Calculated properties

When Os₆Fe₁₂ScY₅B₁₂ (space group R-3m, rhombohedral) is calculated with DFT-r2SCAN, the cell volume per atom is 12.1 Å^3/atom.

In the lab, unstrained AuScGe (P63mc) shows a volume of 18.34 Å³/atom (diffraction). We ran MS-PBEl on AuScGe (space group P6₃mc, hexagonal) (+1% uniaxial strain parallel to [11-20]) and found that its cell volume per atom is 18.7 Å^3/atom.